compound  space group  case  measured  functional  remark  result
KAsSe2  Cc, no. 9  -  -  BEEF-vdW  -  theoretical least direct gap 1.65 eV
Li2YReN4  C2, no. 5  -  -  DFT-r2SCAN  -  nearest neighbours (Re–N) 1.80 Å; nearest neighbours (Li–N) 1.97 Å; nearest neighbours (Y–N) 2.22 Å
Ga3B4N6As  R3m, no. 160  in the Al3B4N6As lattice  -  DFT-PBEsol  -  theoretical band gap 0.00 eV
ZrNiP2  P4/nmm, no. 129  (112) facet  -  RPBE  -  adsorption energy of O by RPBE -0.32 eV; adsorption energy of N by RPBE 0.25 eV; adsorption energy of N less that of O by RPBE 0.571 eV
Ga3AsTe2Se  Cm, no. 8  holes in the valence band  -  r2SCAN+SOC  The undoped crystal's own electrons and holes change the coefficient by 10 μV/K or more up to 10¹⁸ per cm³ at 900 K, and the second set's often at heavier doping and lower temperature too. Those values hang on the gap, and on giving electrons and holes the same relaxation time. r2SCAN usually makes a gap too narrow. HSE06 gives these bands a gap of 1.31 eV  Seebeck coefficient at 900 K (doping 1e+18 per cm³) 470 μV/K; Seebeck coefficient at 900 K (doping 1e+19 per cm³) 432 μV/K; Seebeck coefficient at 900 K (doping 1e+20 per cm³) 246 μV/K; Seebeck coefficient at 900 K (doping 1e+21 per cm³) 97 μV/K
Fe2Ni4Al27  P1, no. 1  -  -  DFT-r2SCAN  -  nearest neighbours (Fe–Al) 2.35 Å; nearest neighbours (Ni–Al) 2.39 Å
La2Mg5Zn12  R-3m, no. 166  -  -  DFT-r2SCAN  -  plasma frequency 3.68 eV; rms Fermi velocity 5.70 ×10⁵ m/s; resistivity times mean free path 21.9 ×10⁻¹⁶ Ω m²; lowest plasma frequency 3.56 eV; highest plasma frequency 3.92 eV; resistivity times mean free path along best axis 20.4 ×10⁻¹⁶ Ω m²
CaMgRh2C2  Fmmm, no. 69  -  -  DFT-PBEsol  -  lowest optical phonon at the zone centre (negative if imaginary) -35.14 cm⁻¹
C6H8O4  P-1, no. 2  -  volume = 9.30 Å³/atom (150 K, diffraction)  SevenNet-0+D3(BJ) (machine-learned potential)  -  volume 8.8 Å³ per atom
melt-quenched amorphous hafnium yttrium tantalum lanthanum oxide (Y/(Hf+Y+Ta+La) = 0.28, Ta/(Hf+Y+Ta+La) = 0.27, La/(Hf+Y+Ta+La) = 0.05)  -  -  -  r2SCAN+rVV10  a learned potential made the glass  density 7.90 g/cm³
Fe2GaSi  P4/mmm  -  -  r2SCAN+SOC  -  spin magnetisation 0.06 T
Y2PtSn4  Amm2, no. 38  -  -  DFT-r2SCAN  -  mean interband ε2 from 800 to 2500 nm 27
Sc4SiPS2  Fmmm  -  -  optB88-vdW  doubtful: it includes the strain energy of another functional's geometry  energy relative to the I-4m2 order 11.54 meV/atom
ScSbTe3  R3m, no. 160  temperature: 300  -  HSE06+D3  -  share of the heat-carrying phonons' scattering that is by four-phonon collisions at 300 K by the Boltzmann equation in HSE06 7.3 %; free path beyond which half of the heat is carried at 300 K by the Boltzmann equation in HSE06 23.8 nm
TlCa3Fe2O8  Pmm2, no. 25  -  -  r2SCAN+U  -  formation energy -2.18 eV per atom
KDyS2  R-3m, no. 166  substitutional Ba on the K site  -  r2SCAN+rVV10 with HSE06 band edges  4f levels left out  transition level above valence band (+1/0) 3.15 eV; transition level below conduction band (+1/0) 0.06 eV
Rb3MgH5  I4/mcm  -  Rb3MgH5 (P4/ncc): volume = 22.23 Å³/atom (diffraction)  DFT-r2SCAN  -  volume 21.2 Å³ per atom
LiBaAuSe2  Cmme, no. 67  -  -  r2SCAN+rVV10  -  field gradient Vzz (Li) -0.058 ×10²¹ V/m²; field gradient's asymmetry (Li) 0.55; quadrupole coupling size (Li) 0.056 MHz; highest NQR line (Li) 0.029 MHz; field gradient Vzz (Ba) -1.43 ×10²¹ V/m²; field gradient's asymmetry (Ba) 0.63
SrAu2Sn2  P21/m, no. 11  -  -  DFT-r2SCAN  -  states at the Fermi level 0.39 per eV per atom
Co3In2Sn2  Immm  (100) surface  -  DFT-r2SCAN  -  work function 4.45 eV
CePt3Al5  Pnma, no. 62  -  -  DFT-r2SCAN  -  net magnetic moment 0.00 μB per atom
La2Pd2In  P4/mbm, no. 127  -  -  DFT-r2SCAN  -  plasma energy 3.5 eV; root mean square Fermi speed 0.40 ×10⁶ m/s; coupling weighted logarithmic mean phonon energy 8.8 meV; coupling weighted root mean square phonon energy 10 meV; lambda times mean square phonon energy 62 meV²; phonon energy below which half of lambda lies 9.1 meV
MgIn2GeN4  I-42m, no. 121  -  -  r2SCAN+SOC  The undoped crystal's own electrons and holes change the coefficient by 10 μV/K or more up to 10¹⁸ per cm³ at 900 K, and the second set's often at heavier doping and lower temperature too. Those values hang on the gap, and on giving electrons and holes the same relaxation time. r2SCAN usually makes a gap too narrow. HSE06 gives these bands a gap of 1.94 eV  undoped conductivity over relaxation time (900 K) 0.0045 ×10¹⁸ per Ω m s
RaZn2O3  I4/mmm, no. 139  -  -  DFT-r2SCAN  -  electron mass (in the ab plane) 0.24 m_e; electron mass (along c) 0.23 m_e
half-Heusler TiIrAs  F-43m  -  -  DFT-r2SCAN  -  mean electron effective mass 0.24 electron masses
Gd5As2O10I  C2/m, no. 12  absolute temperature 300 K  -  DFT-r2SCAN  -  lattice thermal conductivity 2.5 W/(m K); isotopically pure lattice thermal conductivity 2.5 W/(m K); lattice thermal conductivity in 100 nm grains 2.0 W/(m K); lattice thermal diffusivity 1.1 mm²/s; isochoric heat capacity 2.21 MJ/(m³ K); heat capacity weighted anharmonic linewidth percent of frequency 3.1
Sr5Rh2Zn5  C2/m, no. 12  -  -  DFT-r2SCAN  -  elastic constant (C11) 49.2 GPa; elastic constant (C12) 25.1 GPa; elastic constant (C13) 16.5 GPa; elastic constant (C22) 58.9 GPa; elastic constant (C23) 22.5 GPa; elastic constant (C33) 53.8 GPa
Zn3Mn2Si4O14  C2/c, no. 15  -  -  r2SCAN+U  -  electrons per atom (filled shells, Zn 3d) 9.9; band centre from the valence band top (filled shells, Zn 3d) -5.20 eV; electrons per atom (filled shells, Mn 3d) 4.9; band centre from the valence band top (filled shells, Mn 3d) -3.36 eV; electrons per atom (filled shells, Si 3p) 0.9; band centre from the valence band top (filled shells, Si 3p) -5.58 eV
V6C2N  P-31m, no. 162  (2-1-12) facet  -  DFT-r2SCAN  -  work function 3.81 eV
NiIrCuGa  F-43m, no. 216  -  -  DFT-r2SCAN  -  mean Bader charge (Ni) 0.04 e; mean Bader charge (Ir) -0.92 e; mean Bader charge (Cu) 0.22 e; mean Bader charge (Ga) 0.66 e
rhombohedral BiFeO3  R3c  -  bulk modulus = 100 GPa (powder, synchrotron XRD in a diamond anvil cell at room temperature)  DFT (LDA)  -  bulk modulus 124 GPa
CaTaBO5  C2/c, no. 15  -  -  DFT-r2SCAN  has imaginary modes  most imaginary phonon frequency -93 cm-1; highest phonon frequency 1022 cm-1